{"formula": "Bi4CoAl7O18", "sg": "P2", "xc": "r2SCAN+U", "cell volume per atom [Å^3/atom]": 11.9}
{"formula": "Ba6IrPt2Au", "sg": "R3", "xc": "r2SCAN", "cell volume per atom [Å^3/atom]": 39.5}
{"formula": "B1 AlN", "xc": "TPSSh", "computed smallest direct gap [eV]": 6.805, "measured": "AlN (F-43m): smallest direct gap = 5.93 eV (film, spectroscopic ellipsometry)"}
{"formula": "CsGdS2", "sg": "R-3m", "xc": "r2SCAN+rVV10", "net magnetic moment μ [μ_B/atom]": 0.00}
{"formula": "NiCrO4·H2O", "sg": "C2/c", "xc": "r2SCAN+U", "abs(CQ) for Cr [MHz]": 6.38, "highest nuclear quadrupole resonance frequency of chromium [MHz]": 3.33, "electric field gradient (EFG) Vzz at hydrogen nuclei [×10²¹ V/m²]": 3.10, "electric field gradient asymmetry η at the hydrogen nucleus": 0.08, "abs(CQ) for H [MHz]": 0.214, "highest nuclear quadrupole resonance frequency of hydrogen [MHz]": 0.165}
{"formula": "PbSn(PO4)2", "sg": "P21/c", "xc": "r2SCAN", "computed band-gap energy [eV]": 4.72}
{"formula": "TaW8Mo3", "sg": "C2/m", "case": "(100) surface, ending in TaMo over WMo and, on the other side, ending in WMo over 2 W", "xc": "r2SCAN", "γ_avg [J/m2]": 3.76, "mean tensile surface stress averaged over in-plane directions [N/m]": 4.0}
{"formula": "Y2Pt3Ge", "sg": "R-3m", "xc": "r2SCAN", "density of states at the Fermi level [per eV per atom]": 0.33}
{"formula": "InGa7N8", "sg": "Cm", "xc": "HSE06", "computed band-gap energy [eV]": 2.69}
{"formula": "In2GaBSb2As2", "sg": "Pmm2", "xc": "LDA", "cell volume per atom [Å^3/atom]": 24.9}
{"formula": "Ni14AlSi", "sg": "P4/mmm", "xc": "r2SCAN", "on-site magnetic moment m_Al [μB]": -0.04}
{"formula": "Sc2PtB3C3Bi", "sg": "R3", "xc": "r2SCAN", "cell volume per atom [Å^3/atom]": 14.1}
{"formula": "CsTmS2", "sg": "R-3m", "case": "electrons", "xc": "r2SCAN with spin–orbit coupling", "maximum PF/τ at 300 K [×10¹⁰ W/(m K² s)]": 11, "maximum PF/τ at 600 K [×10¹⁰ W/(m K² s)]": 30, "maximum PF/τ at 900 K [×10¹⁰ W/(m K² s)]": 55}
{"formula": "FeRhF6", "sg": "P-31c", "xc": "r2SCAN+U", "spin splitting between the valence band edges [eV]": 0.08, "onset of opposite-spin states above the bottom of the conduction band [eV]": 0.75}
{"formula": "Ca2LaPt2PdPb3", "sg": "Amm2", "xc": "PET-OMat-S (machine-learned potential)", "G_VRH [GPa]": 24.83, "modulus of elasticity (Hill average) [GPa]": 66.10, "polycrystalline Poisson's ratio ν (Hill average)": 0.331, "speed of sound (longitudinal, polycrystalline) [km/s]": 3.120, "polycrystalline transverse sound velocity [km/s]": 1.569, "Debye temperature (elastic) [K]": 180.5}
{"formula": "Zr3TiN4", "sg": "R-3m", "case": "(01-18) surface, ending in Zr3TiN4 over Zr3TiN4", "xc": "r2SCAN", "average surface stress (fxx + fyy)/2 (positive in tension) [N/m]": 4.1}